Hf2RuSi2 (P4/mbm) was studied in r2SCAN meta-GGA, where its energy above hull equals 15 meV/atom, its cohesive energy equals 6.60 eV/atom, its states at Fermi level equals 0.31 per eV per atom, its unenhanced Sommerfeld coefficient equals 3.70 mJ/(mol K²), its density equals 10.56 g/cm³ and its formation energy with spin-orbit coupling equals -0.926 eV/atom.

Within r2SCAN meta-GGA, Cr3Ni7 (C2/m) is found to have an energy above hull of 33 meV/atom, a cohesive energy of 4.27 eV/atom, a states at Fermi level of 1.13 per eV per atom, an unenhanced Sommerfeld coefficient of 26.7 mJ/(mol K²) and a density of 8.47 g/cm³.

Nb3Mo (Fm-3m) (temperature: 300) was studied in self-consistent phonons (a learned potential corrected by r2SCAN, on DFT's structure as the potential relaxed it when warm), where its vibrational entropy at 300 K by SCPH in a potential corrected to r2SCAN equals 129.6 J/(mol K), its temperature from which it is stable by SCPH in a potential corrected to r2SCAN equals 0.0 K and its anharmonicity σ, without zero-point motion, at 300 K by SCPH in a potential corrected to r2SCAN equals 0.12.

Ga4As3Bi (P-43m) was studied in r2SCAN meta-GGA, where its lowest optical phonon at the zone centre (negative if imaginary) equals 58.78 cm⁻¹, its mean linear thermal expansion coefficient at 300 K equals 6.980 10⁻⁶/K, its mean Grüneisen parameter at 300 K equals 0.835, its heat capacity at constant pressure at 300 K equals 189.04 J/(mol K) and its entropy at 298.15 K equals 282.72 J/(mol K).

The (100) surface of HfCoSi (P4/nmm) (film thickness 7.4 Å) was studied in PBEsol+DMFT, where its electronic heat capacity coefficient γ equals 7.494 mJ/(mol K²).

Within PET-OMAD-S (machine-learned potential), MoIr (P4/mmm) is found to have a lowest optical phonon at the zone centre (negative if imaginary) of 144.2 cm⁻¹, a mean linear thermal expansion coefficient at 300 K of 7.441 10⁻⁶/K, a thermal expansion coefficient across the c axis at 300 K of 6.126 10⁻⁶/K, a thermal expansion coefficient along the c axis at 300 K of 10.07 10⁻⁶/K, a mean Grüneisen parameter at 300 K of 2.493 and a heat capacity at constant pressure at 300 K of 48.40 J/(mol K).

Within r2SCAN meta-GGA, HfNb2C3 (P-3m1) is found to have an energy above hull of 0.0 meV/atom, a cohesive energy of 7.81 eV/atom, a states at Fermi level of 0.26 per eV per atom, an unenhanced Sommerfeld coefficient of 3.60 mJ/(mol K²), a density of 9.52 g/cm³ and a formation energy with spin-orbit coupling of -0.803 eV/atom.

Within r2SCAN+U+rVV10, K3CdCr2Cl9 (P-3m1) is found to have an energy above hull of 54 meV/atom, a states at Fermi level of 0.09 per eV per atom, an unenhanced Sommerfeld coefficient of 3.0 mJ/(mol K²) and a density of 2.89 g/cm³.

Within r2SCAN+rVV10, BiTeI (P3m1) is found to have an isochoric heat capacity (50 K) of 48.6 J/(mol K), an isochoric heat capacity (100 K) of 66.0 J/(mol K), an isochoric heat capacity (200 K) of 72.3 J/(mol K), an isochoric heat capacity (298 K) of 73.8 J/(mol K), an isochoric heat capacity (600 K) of 74.7 J/(mol K) and an isochoric heat capacity (1000 K) of 74.7 J/(mol K).

Ca3Cm2Sb3O14 (P-1) was studied in r2SCAN meta-GGA, where its energy above hull equals 0.0 meV/atom, its cohesive energy equals 5.37 eV/atom, its states at Fermi level equals 0.05 per eV per atom, its unenhanced Sommerfeld coefficient equals 0.14 ×10⁻⁴ k_B/K per atom, its density equals 6.88 g/cm³ and its net moment equals 13 μB per formula unit.

Ti4CuAlN2 (P-6m2) was studied in r2SCAN meta-GGA, where its energy above hull equals 65 meV/atom, its cohesive energy equals 5.62 eV/atom, its states at Fermi level equals 0.53 per eV per atom, its unenhanced Sommerfeld coefficient equals 9.92 mJ/(mol K²) and its density equals 5.06 g/cm³.

Within r2SCAN meta-GGA, Sr2GaSi3 (Fmmm) is found to have an energy above hull of 30 meV/atom, a cohesive energy of 3.86 eV/atom, a states at Fermi level of 0.44 per eV per atom, an unenhanced Sommerfeld coefficient of 6.18 mJ/(mol K²) and a density of 3.94 g/cm³.

Within r2SCAN meta-GGA, MgTiIn2 (P4/mmm) is found to have an energy above hull of 67 meV/atom, a cohesive energy of 2.95 eV/atom, a states at Fermi level of 0.52 per eV per atom, an unenhanced Sommerfeld coefficient of 4.88 mJ/(mol K²) and a density of 6.04 g/cm³.

Within r2SCAN meta-GGA, Nb2Ni2Ru (P4/mbm) is found to have an energy above hull of 72 meV/atom, a cohesive energy of 5.91 eV/atom, a states at Fermi level of 0.62 per eV per atom, an unenhanced Sommerfeld coefficient of 7.25 mJ/(mol K²) and a density of 9.55 g/cm³.

Experimentally, Nb2Se3 (P21/m) has a Sommerfeld coefficient of 9.95 mJ/(mol K²) (by relaxation calorimetry, on a flux-grown single crystal) and a density of 7.012 g/cm³ (Mo2S3 type, X-ray density, X-ray diffraction). Within r2SCAN+rVV10, Nb2Se3 (P21/m) is found to have an energy above hull of 81 meV/atom, a cohesive energy of 5.29 eV/atom, a states at Fermi level of 0.35 per eV per atom, an unenhanced Sommerfeld coefficient of 4.15 mJ/(mol K²) and a density of 6.39 g/cm³.

Within r2SCAN meta-GGA, RbGe3TaO9 (P-6c2) is found to have an isochoric heat capacity (50 K) of 62 J/(mol K), an isochoric heat capacity (100 K) of 125 J/(mol K), an isochoric heat capacity (200 K) of 209 J/(mol K), an isochoric heat capacity (298 K) of 256 J/(mol K), an isochoric heat capacity (600 K) of 316 J/(mol K) and an isochoric heat capacity (1000 K) of 336 J/(mol K).

Within PBEsol+DMFT, the (100) surface of HoNi2Ge2 (I4/mmm) (film thickness 4.0 Å) (remark: not the ground state) is found to have an electronic heat capacity coefficient γ of 9.295 mJ/(mol K²).

Within r2SCAN+rVV10, AuIn5Se8 (F-43m) is found to have an energy above hull of 20 meV/atom, a cohesive energy of 3.35 eV/atom, a states at Fermi level of 0.04 per eV per atom, an unenhanced Sommerfeld coefficient of 1.4 mJ/(mol K²), a density of 6.39 g/cm³ and a formation energy with spin-orbit coupling of -0.585 eV/atom.

CoIr5Al4 (P4/mmm) was studied in r2SCAN meta-GGA, where its energy above hull equals 24 meV/atom, its cohesive energy equals 6.28 eV/atom, its states at Fermi level equals 0.25 per eV per atom, its unenhanced Sommerfeld coefficient equals 6.0 mJ/(mol K²), its density equals 14.04 g/cm³ and its formation energy with spin-orbit coupling equals -0.781 eV/atom.

Within r2SCAN meta-GGA, ZrCo3P2 (C2/m) is found to have an energy above hull of 50 meV/atom, a cohesive energy of 5.28 eV/atom, a states at Fermi level of 0.37 per eV per atom, an unenhanced Sommerfeld coefficient of 5.22 mJ/(mol K²) and a density of 7.50 g/cm³.

Within PBEsol+DMFT, RhNi7 (Fm-3m) (biaxially strained by -2.4% in the (001) plane) is found to have an electronic heat capacity coefficient γ of 101.52 mJ/(mol K²).

Within ab initio molecular dynamics (r2SCAN, at a learned potential's melting point), Ti5GaSb3 (P63/mcm) is found to have a heat of fusion by ab initio dynamics of 293.4 kJ/mol, a change of volume on melting of 12.8 %, a volume of the crystal at the calculated melting point, by ab initio dynamics of 19.31 Å³ per atom, a density of the melt at the calculated melting point, by ab initio dynamics of 5.71 g/cm³, a mean diffusion coefficient of the melt's atoms at the calculated melting point, by ab initio dynamics of 1.7 10⁻⁵ cm²/s and a density of states at the Fermi level of the melt at the calculated melting point, by ab initio dynamics of 1.03 per eV and atom.

Within r2SCAN meta-GGA, La3Zn2Si3 (Cmcm) is found to have an energy above hull of 75 meV/atom, a cohesive energy of 4.26 eV/atom, a states at Fermi level of 0.69 per eV per atom, an unenhanced Sommerfeld coefficient of 12.96 mJ/(mol K²) and a density of 5.61 g/cm³.

Fe3ZnSb12 (R-3) was studied in r2SCAN meta-GGA, where its energy above hull equals 85 meV/atom, its cohesive energy equals 2.81 eV/atom, its states at Fermi level equals 0.36 per eV per atom, its unenhanced Sommerfeld coefficient equals 13.8 mJ/(mol K²), its density equals 7.00 g/cm³ and its formation energy with spin-orbit coupling equals 0.069 eV/atom.